With DFT (r2SCAN), we obtain for Cu3Pd13 (Amm2, orthorhombic) a net spin moment of 0.2 μ_B/atom.

Calculations on Mn3IrRhSe8 (Cm) with r²SCAN+rVV10 (remark: not the ground state) yield a net spin moment of 0.8 μ_B/atom.

With r²SCAN+rVV10, we obtain for hafnium oxynitrate (P-1, triclinic) a net spin moment of 0.0 μ_B/atom.

With DFT (r2SCAN), we obtain for GdGeNi (Pnma, orthorhombic) a net spin moment of 0.0 μ_B/atom.

Calculations on O7Ti2V2 (C2/m, monoclinic) with r²SCAN+U yield a net spin moment of 0.0 μ_B/atom.

With DFT (r2SCAN), we obtain for Fe6InGe (P4/mmm) a net spin moment of 1.9 μ_B/atom.

Calculations on O4PoPu (I4_1/amd, tetragonal) with r²SCAN+U yield a net spin moment of 0.7 μ_B/atom.

Calculations on inverse Heusler AlCoMn2 (+1.8% shear strain between [110] and [001]) with DFT (r2SCAN) yield a net spin moment of 2.0 μ_B/atom. Experiment gives unstrained AlCoMn2 (F-43m) a saturation moment per atom of 0.5 μB (polycrystal, 5 K, SQUID magnetometry).